Task: estimate the GGA-PBEsol result for Mg14Si5O24 [Pbam, #55].
Answer: mean atomic volume 9.8 A^3/atom
When it is measured, the volume is 9.72 Å³/atom (diffraction).

Q: What does r2SCAN+U give for rhombohedral ferric sulfate?
A: The mean atomic volume is 12.9 A^3/atom.
Experimentally, it has a volume of 12.77 Å³/atom (diffraction).

Task: estimate the r²SCAN result for Ti4C2S [Cmcm, #63].
Answer: heat of formation -1.10 eV atom⁻¹

Q: What does r2SCAN with HSE06 band edges give for a Pt2Si contact on Si (100), with Er segregated at the interface (remark: this method failed its lab check; 4f levels left out)?
A: The n-type Schottky barrier is 0.48 eV and the p-type Schottky barrier is 0.64 eV.

Task: estimate the r²SCAN result for V2B3 [Cmcm, #63].
Answer: compression modulus 294 GPa

Task: estimate the r2SCAN and HSE06 result for Mg2InIrO6 [R3].
Answer: wavenumber of the most intense infrared band 497 cm-1, integrated intensity of the strongest infrared absorption band 3065 km/mol, IR intensity summed over all modes 8698 km/mol and highest polar LO phonon frequency 720 cm-1

Q: What does r²SCAN give for HgMg2 [Pnma, #62]?
A: The average QTAIM atomic volume of Mg is 7.8 Å^3 and the average QTAIM atomic volume of Hg is 47.2 Å^3.

Q: What does HSE give for VBa3BS7 [Pnma, #62]?
A: The calculated energy band gap is 2.24 eV.

Q: What does r²SCAN give for Zr3Fe [C2/m]?
A: The average QTAIM charge of Zr is 0.64 e and the average QTAIM charge of Fe is -1.92 e.

Task: estimate the r²SCAN result for Cs3Ta(O2)4 [I-42m].
Answer: high-frequency dielectric constant ε_∞ (r2SCAN) 2.76

Task: estimate the HSE result for NiCoLaAs2 [I-4m2, #119] (-3% uniaxial strain along [001], other dimensions held).
Answer: net spin moment 0.41 μ_B/atom

Q: What does r²SCAN give for Hf3C2As [P6_3/mmc, #194]?
A: The Hf–C nearest-neighbor distance is 2.28 Å and the Hf–As nearest-neighbor distance is 2.72 Å.